At the r2SCAN+U level, Ni(VO)2(PO4)2·4H2O [I4/m] shows a frequency of the highest phonon mode of 3613 cm⁻¹, a highest long-wavelength LO phonon frequency ωLO of 3613 cm⁻¹, a ⟨ωph⟩ of 838 cm⁻¹, a first-moment Debye temperature of 1609 K, a largest phonon DOS gap of 1829 cm⁻¹ and a ZPE of 155.9 meV per atom.
At the r2SCAN+U level, GaMnCaSrO5 [C2] shows a C46 of 1.3 GPa.
At the r²SCAN level, Au4PdHf [C2/m] shows a C11 of 243 GPa, a C12 of 135 GPa, a C13 of 139 GPa, a C22 of 239 GPa, a C23 of 120 GPa and a C33 of 267 GPa.
According to r²SCAN, Al2CoSc6 (10-10) [P-62m] (Sc termination above Al) has a change in distance of the outermost Sc atoms from the slab midplane on relaxation of -0.19 Å.
According to r2SCAN shifted to the HSE06 gap, GaAl7O12 [R-3] has a long-wavelength limit of the optical refractive index n∞ of 1.73, a high-frequency dielectric constant of 3.00, a n at 589 nm of 1.75, a Δn(λ → ∞) of 0.012, a Δn at 589 nm of 0.013 and an Abbe number of 86.
According to r²SCAN, NpAuRb2O6 [I4/mmm] has an average net Bader charge per Rb atom of 0.88 e, an average net Bader charge per Au atom of 1.26 e, an average net Bader charge per Np atom of 2.92 e and an average net Bader charge per O atom of -0.99 e.
According to r2SCAN with HSE06 band edges, a v_O center in Ge3O4 [P42/mbc] (8g position, fractional coordinates 0.33, 0.83, 0.25, growth environment where the defect forms most readily) (remark: further charges may be stable) has an energy of formation for net charge +2 with the electron chemical potential at the VBM of -0.14 eV, an energy of formation for net charge +1 with the electron chemical potential at the VBM of 0.60 eV, an energy of formation for net charge 0 with the electron chemical potential at the VBM of 1.74 eV, an energy of formation for net charge -1 with the electron chemical potential at the VBM of 3.94 eV and an energy of formation for net charge -2 with the electron chemical potential at the VBM of 6.24 eV.
At the r²SCAN level, Zr2Pd4ZnAl [P-3m1] shows a free-carrier plasma frequency of 4.41 eV, a Fermi velocity vF (rms) of 4.53 ×10⁵ m/s, an electrical resistivity times electron MFP of 12.4 ×10⁻¹⁶ Ω m², a minimum plasma frequency of 3.93 eV, a plasma frequency along the direction where it is highest of 4.63 eV and a ρλ product along the best axis of 11.6 ×10⁻¹⁶ Ω m².
At the r²SCAN level, SnInAg5 [C2/c] shows an indium electric field gradient (Vzz) of 15.0 ×10²¹ V/m², an In quadrupolar asymmetry parameter ηQ of 0.08, a magnitude of the In quadrupole coupling constant of 280 MHz, a highest zero-field quadrupole resonance frequency of the In nuclei of 46.6 MHz, a tin electric field gradient (Vzz) of 13.1 ×10²¹ V/m² and a Sn quadrupolar asymmetry parameter ηQ of 0.28.
At the r2SCAN+rVV10 level, amorphous silicon-carbon-oxygen (64 at.% Si, 26 at.% C and 10 at.% O, 2.358 g/cm3) (remark: a learned potential made the glass; this method failed its lab check; its conductivities tend to be low) shows a thermal conductivity at 600 K from Allen-Feldman theory of 0.842 W/(m·K).
According to PBEsol, CaSr3N2Br2 [R-3m] has a B0 of 56 GPa.
At the r2SCAN+U level, Fe5SrBa4O15 [P4/mmm] shows an average volume of barium atoms by Bader partitioning of 19.8 Å3, an average volume of strontium atoms by Bader partitioning of 15.2 Å3, an average volume of iron atoms by Bader partitioning of 7.1 Å3 and an average volume of oxygen atoms by Bader partitioning of 11.8 Å3.
According to r²SCAN, Mg30CaSrO32 [P4/mmm] has an O 2p orbital occupancy per atom of 5.5 and an O 2p-band center vs. VBM (occupied states) of -1.75 eV.
According to HSE06, LiRuIn2 [Fm-3m] has a lowest optical-branch frequency at the BZ center (negative for an imaginary mode) of 147.3 cm⁻¹.
At the r²SCAN level, IrLaAs2 [Cmcm] shows an unscreened free-carrier plasma energy ħω_p of 4.16 eV, a lowest unscreened intraband plasma energy over electric-field directions of 2.51 eV, a ħω of the lowest plasmon of 15.37 eV, a solar absorptance of an opaque sample of 48 %, a T_vis of a 10 nm film of 29 % and a spectral width of the hyperbolic regime of 0.00 eV.
According to r²SCAN, Co2YGeSi [I4mm] has an interband part of Im ε(ω) at a photon energy of 3 eV of 15 and an interband part of Im ε(ω) at a photon energy of 5 eV of 7.8.
According to r²SCAN, auricupride (AuCu3) has a B0 of 161 GPa. As measured, it has a bulk modulus of 152 GPa.
According to r2SCAN+rVV10, Y2SiO5(20-1) on a BeF2(10-11) substrate has a work of separation per unit area of 1.67 J/m2, a shortest interatomic distance across the interface of 1.54 Å and an interface dipole (ID) of -1.52 eV.
According to rMS-RPBEl, MnPtNi2 [P4/mmm] has an electronic DOS in a window of about ±0.2 eV centered on the Fermi energy of 0.596 states/eV per atom, a Fermi velocity averaged over the Fermi surface of 4.220 10⁵ m/s, a DOS spin polarization near EF of 10.42 % and a largest single-site spin moment (m_max) of 3.591 μB.
According to r²SCAN, YLa3N4 [P2/c] has a C44 of 46.9 GPa, a C55 of 74.5 GPa, a C66 of 68.4 GPa, a C15 of 4.6 GPa, a C25 of -9.2 GPa and a C35 of -2.0 GPa.
According to r2SCAN+rVV10, Pd2BaSb2 [P21/m] has a N(EF) with SOC of 0.47 per eV per atom.
At the r2SCAN+rVV10 level, Ti5Si4(001) on an AlGaAs2(100) [zincblende (110)] substrate shows a shortest interatomic distance across the interface of 2.36 Å and an interface dipole (ID) of -0.79 eV.
According to r²SCAN, Zn2Rh4ZrMg [P4/mmm] has a plasma frequency of 4.8 eV, a Fermi velocity vF (rms) of 0.61 ×10⁶ m/s, a spin-summed density of states at the Fermi energy of 0.35 per eV per atom, an electron–phonon coupling constant λ of 0.18, a transport electron-phonon coupling constant of 0.19 and a median phonon energy weighted by α_tr²F(ω)/ω of 16 meV.
According to r²SCAN, CuTmB5O10 [Ibam] (evaluated at temperature T = 300 K) has a third-order force as a percentage of the second-order force for classical thermal displacements of 13, a percentage contribution of four-phonon processes to the scattering of heat-carrying phonons of 12 and a coherences' conductivity κC as a percentage of total lattice thermal conductivity of 13.
According to r²SCAN, Sb2O2Se [I4/mmm] has an E_f of -0.93 eV atom⁻¹.
According to r²SCAN, ordered Mg0.5Cd0.5S [P-4m2] has a mean polar LO phonon energy of 41 meV.
At the r²SCAN level, Mg4YLa [F-43m] shows a 450 nm reflectance of 58 %, a 550 nm reflectance of 61 %, a 633 nm reflectance of 59 % and a 650 nm reflectance of 58 %.
According to r2SCAN+rVV10, TlSbO2 [C2/c] has an average net Bader charge per Tl atom of 0.70 e, an average net Bader charge per Sb atom of 1.85 e and an average net Bader charge per O atom of -1.27 e.
At the mBEEF level, GaKSi [P63/mmc] shows an E_f of -0.14 eV atom⁻¹.
According to r2SCAN+U+rVV10, Li2MnSnCl8 [P2/m] has an E_hull of 49 meV per atom, a crystallographic density Dx of 2.94 g/cm3 and a DFT+SOC formation energy of -1.539 eV atom⁻¹.
At the r2SCAN+rVV10 level, VCaRbS4 [P21/m] shows an electron density-of-states effective mass of 2.2 m₀, an effective density of states for electrons at room temperature of 8e+19 cm⁻³, an energy separation to the next conduction band of 0.24 eV, a hole mass of 1.2 m₀, a DOS effective mass m*_DOS (holes) of 3.5 m₀ and a NV (300 K) of 1.7e+20 cm⁻³.
According to HSE06, Cu2Sc3Mg [P4/mmm] has an E_f of -0.21 eV atom⁻¹.